Within HSEsol, Cs2NaI3 (Pnma) is found to have a calculated energy gap of 4.63 eV.
AuCu3-type YIn3 (Pm-3m) (+0.5% biaxial strain in the (001) plane) was studied in r2SCAN, where its calculated energy gap equals 0.00 eV. In the lab, unstrained YIn3 (L1_2, Pm-3m) shows a band gap of 0 eV (a metal, no gap).
Within GW (G0W0 from r²SCAN), LiCaP (Pnma) (start: r²SCAN) is found to have a calculated energy gap of 2.53 eV.
trigonal CsV2AsO8 (#147) was studied in HSE06, where its calculated energy gap equals 4.23 eV.
Within an optimally tuned hybrid with spin-orbit coupling, hexagonal K2ZrSiO5 (#194) is found to have a calculated energy gap of 6.35 eV.
Within GW (G0W0 from PBE), fluorite-type strontium chloride (ε_[111] = -1.5%, uniaxial) is found to have a calculated energy gap of 7.68 eV. In the lab, unstrained SrCl2 (Fm-3m) shows a band gap of 7.5 eV (Cl K and L2).
monoclinic GeSi2O6 (#5) (ε_[001] = -1%, uniaxial) was studied in HSE06@PBE, where its calculated energy gap equals 6.68 eV.
Within HSE06, trigonal KAg3S2 (#164) is found to have a calculated energy gap of 2.44 eV.
Within HSE06, monoclinic AlSn2TaO8 (#3) is found to have a calculated energy gap of 4.94 eV.
orthorhombic WTa3N2 (#44) was studied in PBEsol, where its calculated energy gap equals 0.00 eV.
wurtzite beryllium telluride was studied in PBE0, where its calculated energy gap equals 3.62 eV. In the lab, BeTe (F-43m) shows a band gap of 2.8 eV (indirect).
Within LDA, zincblende Si0.5Ge0.5 (#216) (under 1 GPa) is found to have a calculated energy gap of 0.47 eV. Measurements on Si0.5Ge0.5 (alloy, amorphous) find an optical gap of 1.43 eV (film, hydrogenated a-Si,Ge:H, about 50 at.% Ge, magnetron sputtered, Tauc plot).
Within HSE06, orthorhombic Sr3In2P4 (#58) is found to have a calculated energy gap of 1.33 eV.
Within vdW-DF-cx, tetragonal NiAg2Cu4 (#107) is found to have a calculated energy gap of 0.00 eV.
Within GW (G0W0 from PBE), zincblende aluminum phosphide (+2% equibiaxial strain in (001), other strain components zero) is found to have a calculated energy gap of 2.26 eV. Measurements on unstrained AlP (zincblende, F-43m) find a band gap of 2.45 eV (298 K, indirect).
BaBeSi2O6 (P1) was studied in G0W0 with spin-orbit coupling, where its calculated energy gap equals 8.68 eV.